First-principles data

Formula & Space group & System & Method & Computed E_g [eV] & lab value \\
\hline
PbBa3Te4 & Pm-3m & - & HSE06 with spin-orbit coupling & 0.47 & - \\
ordered CuBSe1.5S0.5 & C2 & - & r2SCAN+rVV10 & 1.60 & - \\
GeSH2 & Cm & - & HSE06 & 2.89 & - \\
ordered Cd0.75Zn0.25Te & Amm2 & +1.5% [100] uniaxial strain & PBE0-1/3 & 2.74 & - \\
Co4RuZr & F-43m & - & BEEF-vdW & 0.00 & - \\
VCrO4 & C2/m & - & HSE06 & 2.37 & VCrO4 (orthorhombic VCrO4-type (phase III), Cmcm): band gap 2.62 eV (powder, 300 K, optical absorption) \\
La2SrSe4 & I-42d & - & HSE06 & 2.64 & - \\
NaBBr3 & P21/c & - & HSE06 & 5.59 & - \\
PdCu5Cl12 & P-1 & - & HSE06 & 2.41 & - \\
BiAcSr2O6 & P21/c & - & HSE06 & 3.39 & - \\
Pd2Pt & P-3m1 & - & HISS+SOC & 0.00 & - \\
Ca3Cu2Zn4 & C2/m & - & r²SCAN & 0.00 & - \\
3R-WSe2 & - & (0001) plane strained biaxially by +1%, remaining dimensions unchanged & HSE06+D3(BJ) & 1.29 & unstrained WSe2 (2H): band gap 1.2 eV (indirect, bulk) \\
W5O12 & Aem2 & - & HSE06 & 0.26 & - \\
GaZn2O2N & Cmc21 & - & HSE06 & 2.66 & - \\
OsN3O3Br & P63mc & - & HSE06+D3 & 2.15 & - \\